First-principles data

| crystal | space group | theory | predicted energy of the 5d–4f luminescence of Ce³⁺ [eV] |
|---|---|---|---|
| Al4Be4CaSrN8 | P4/m | an estimate of Ce³⁺'s light (PBEsol ΔSCF and a learned potential's force constants, scaled to measurement) | 1.96 |
| LaY(BO3)2 | Pmn21 | an estimate of Ce³⁺'s light (PBEsol ΔSCF and a learned potential's force constants, scaled to measurement) | 3.46 |
| SrCaC2O6 | Pmc21 | an estimate of Ce³⁺'s light (PBEsol ΔSCF and a learned potential's force constants, scaled to measurement) | 3.53 |
| YMgPO2N2 | Pnma | an estimate of Ce³⁺'s light (PBEsol ΔSCF and a learned potential's force constants, scaled to measurement) | 2.68 |
| Sr2BaSiO5 | I4/mcm | an estimate of Ce³⁺'s light (r2SCAN+U ΔSCF and a learned potential's force constants, scaled to measurement) | 2.44 |
| SrBaOI2 | C2/m | an estimate of Ce³⁺'s light (r2SCAN+U ΔSCF and a learned potential's force constants, scaled to measurement) | 2.61 |